DFT results

We ran HSE06 on C7H7AgO3S [P21/c] and found that its computed minimum direct band gap is 4.73 eV and its computed electronic band gap E_g with SOC included is 4.70 eV. When MnOF [R-3m, no. 166] is calculated with HSE06, the computed minimum direct band gap is 2.32 eV. When C4N6 [Cmce, no. 64] is calculated with HSE06, the computed minimum direct band gap is 2.99 eV. We ran HSE06 on ordered Ge0.25Si0.75O2 [P3_221, no. 154] and found that its computed minimum direct band gap is 7.03 eV and its computed electronic band gap E_g with SOC included is 6.97 eV. When Hf2ON2 [P1, no. 1] is calculated with HSE06, the computed minimum direct band gap is 3.27 eV and the computed electronic band gap E_g with SOC included is 3.07 eV. We ran HSE06 on AlPSe3 [C2/m, no. 12] and found that its computed minimum direct band gap is 1.39 eV and its computed electronic band gap E_g with SOC included is 1.39 eV. We ran HSE06 on TiO2 [Pbca] and found that its computed minimum direct band gap is 3.72 eV. Measurements on TiO2 (anatase, I41/amd) find a smallest direct gap of 3.98 eV (experiment quoted from earlier work). We ran HSE06 on In2Co3O8 [C2/m, no. 12] and found that its computed minimum direct band gap is 0.85 eV.